DFT results

[DD-r2SCANH with spin-orbit coupling] AlH6La (R-3m): calculated bandgap energy = 4.01 eV
[HSE06@PBE] tetragonal FOY, (100)-oriented surface, 3.8 Å film: calculated bandgap energy = 5.63 eV; vs expt.: bulk FOY (R-3m): band gap = 7.2 eV (powder)
[HSEsol] Li4GeSe4 (P-43m): calculated bandgap energy = 1.20 eV
[an optimally tuned hybrid] O23Si12 (P1): calculated bandgap energy = 8.38 eV